DFT-r2SCAN run on AuTi3O (Pm-3m, no. 221) finished: bulk modulus = 179 GPa
rev-vdW-DF2 run on InTe (Fm-3m, no. 225) finished: bulk modulus = 43 GPa; vs experimental value: bulk modulus 69.7 GPa (6-coordinate)
DFT-r2SCAN run on CoNb (Pm-3m, no. 221) finished: bulk modulus = 197 GPa
DFT-r2SCAN run on ZnTiHfN (P63mc, no. 186) finished: bulk modulus = 150 GPa
r2SCAN+rVV10 run on LiInSiS4 (Imma) finished: bulk modulus = 74 GPa
BLYP run on pyrochlore Y2Ti2O7 (Fd-3m) finished: bulk modulus = 177 GPa; vs experimental value: bulk modulus 204 GPa (high-pressure X-ray diffraction)
EAM (force field) run on Au5AgPt2 (I4/mmm, no. 139) finished: bulk modulus = 176 GPa
DFT-r2SCAN run on InY4Ge3 (Pmm2, no. 25) finished: bulk modulus = 79 GPa
DFT-r2SCAN run on Pd9BaCs5Se12 (Cmme, no. 67) finished: bulk modulus = 22 GPa
r2SCAN+rVV10 run on LiSrSb (Pnma) finished: bulk modulus = 37 GPa
DFT-PBEsol run on YH2Cl (P6/mmm, no. 191) finished: bulk modulus = 59 GPa
r2SCAN+rVV10 run on C12H8N2O4Zn (Fdd2) finished: bulk modulus = 16 GPa
r2SCAN+U run on NiTeO4 (P21/c, no. 14) finished: bulk modulus = 164 GPa
DFT-r2SCAN run on AlZn7La2 (P-4m2, no. 115) finished: bulk modulus = 77 GPa
DFT-r2SCAN run on Ta4NbW5 (P4/mmm) finished: bulk modulus = 253 GPa
DFT-r2SCAN run on CuRh4Fe (P4/mmm, no. 123) finished: bulk modulus = 231 GPa
DFT-r2SCAN run on TaIrBa2O6 (Fm-3m, no. 225) finished: bulk modulus = 188 GPa
DFT-r2SCAN run on PbPdS (Pca21, no. 29), keeping the PdSnS lattice finished: bulk modulus = 124 GPa
DFT-r2SCAN run on Ir3Fe (P63/mmc, no. 194) finished: bulk modulus = 306 GPa
DFT (LDA) run on ScOs2 (Fd-3m) finished: bulk modulus = 264 GPa
DFT-r2SCAN run on AlInY4O (Cmcm, no. 63) finished: bulk modulus = 70 GPa
DFT-r2SCAN run on ZnIr2Ba (R3m, no. 160) finished: bulk modulus = 92 GPa
DFT-r2SCAN run on Ga3ZnY3 (C2/m, no. 12) finished: bulk modulus = 76 GPa
DFT-PBEsol run on Y3SnSb4 (Pm-3m) finished: bulk modulus = 62 GPa